Computed values

With HSE, we obtain for monoclinic C32H28CaO14PbS4 in C2/m a computed least direct gap of 3.62 eV, a computed band gap with spin-orbit coupling of 3.55 eV and a computed least direct gap with spin-orbit coupling of 3.59 eV.

With HSE, we obtain for monoclinic Bi3ScMo2O12 in C2/c a computed least direct gap of 3.91 eV, a computed band gap with spin-orbit coupling of 3.71 eV and a computed least direct gap with spin-orbit coupling of 3.74 eV.

Calculations on triclinic C6H7N5O4S in P-1 with HSE yield a computed least direct gap of 4.43 eV and a computed band gap with spin-orbit coupling of 4.43 eV.

With HSE, we obtain for orthorhombic LiBaGdO3 in Cmcm a computed least direct gap of 4.54 eV.

With GW (G0W0@r²SCAN), we obtain for layered hexagonal MgMoN2 a computed least direct gap of 2.24 eV, a quasiparticle weight at valence top of 0.76, a quasiparticle weight at conduction bottom of 0.76, a computed band gap with spin-orbit coupling of 1.29 eV and a computed least direct gap with spin-orbit coupling of 2.18 eV.

With evGW0, we obtain for CsYCdSe3 in Cmcm (on the r2SCAN+rVV10 structure) a computed least direct gap of 3.90 eV. In experiments on CsYCdSe3 (Cmcm), the optical gap is 2.54 eV (for light along the 11.1 Å axis, at an unstated temperature, by optical absorption, on a single crystal).

Calculations on tetragonal SrAl2Cm2O7 in I4/mmm with HSE yield a computed least direct gap of 4.75 eV and a computed band gap with spin-orbit coupling of 4.45 eV.

With HSE, we obtain for KGeH3 in Pnma a computed least direct gap of 3.36 eV.

Calculations on rhombohedral Ra3Ta2O8 in R-3m with HSE yield a computed least direct gap of 5.82 eV, a computed band gap with spin-orbit coupling of 5.69 eV and a computed least direct gap with spin-orbit coupling of 5.78 eV.

Calculations on orthorhombic InSbSe3 in Pnma with HSE yield a computed least direct gap of 1.79 eV and a computed band gap with spin-orbit coupling of 1.55 eV. As measured, it has a band gap of 0.92 eV (optical measurement).

Calculations on monoclinic Cd5(BO3)3F in Cm with HSE yield a computed least direct gap of 3.46 eV and a computed band gap with spin-orbit coupling of 3.39 eV.

With r²SCAN+U, we obtain for monoclinic CoP2O6 in C2/c a computed least direct gap of 3.71 eV.